1. In2Si2S3O3 (#1), uniaxially strained by +2% along [001]: PBEsol (remark: without LO-TO splitting) highest Γ-point phonon frequency 849 1/cm
2. BeCdGe2Bi4 (#82): r2SCAN (remark: without LO-TO splitting) highest Γ-point phonon frequency 400 1/cm
3. ZrW2TaSi4 (#12): PET-OMat-S (machine-learned potential) (remark: without LO-TO splitting) highest Γ-point phonon frequency 391 1/cm
4. CSi7 (#121): LDA (remark: without LO-TO splitting) highest Γ-point phonon frequency 707 1/cm
5. L12 Pd3Sn (Pm-3m), +3% biaxial strain in the (110) plane: LDA (remark: without LO-TO splitting) highest Γ-point phonon frequency 215 1/cm
6. AuPdSn (#216): N12 (remark: without LO-TO splitting) highest Γ-point phonon frequency 158 1/cm
7. platinum dioxide (PtO2) (#166): HSE06+D3 (remark: without LO-TO splitting) highest Γ-point phonon frequency 607 1/cm [measured: PtO2 (α, P-3m1): highest zone-centre phonon = 560 cm⁻¹ (Eg, highest of Raman-active modes only, Raman scattering)]
8. ordered Cd0.5Zn0.5S0.75Te0.25 (#160), -1% (0001) biaxial strain: Stillinger-Weber (force field) (remark: without LO-TO splitting) highest Γ-point phonon frequency 441 1/cm
9. hexagonal perovskite rubidium magnesium hydride (#194): r2SCAN (remark: without LO-TO splitting) highest Γ-point phonon frequency 1332 1/cm
10. rhombohedral potassium niobate, +2% (11-20) biaxial strain: PBEsol (remark: without LO-TO splitting) highest Γ-point phonon frequency 589 1/cm [measured: unstrained KNbO3 (R3m): highest zone-centre phonon = 600 cm⁻¹ (A1(TO) frequency)]
11. HfNb2Au9 (#164): MACE-MPA-0 (machine-learned potential) (remark: without LO-TO splitting) highest Γ-point phonon frequency 126 1/cm
12. BiCu6O8 (Fm-3m): r2SCAN (remark: without LO-TO splitting) highest Γ-point phonon frequency 536 1/cm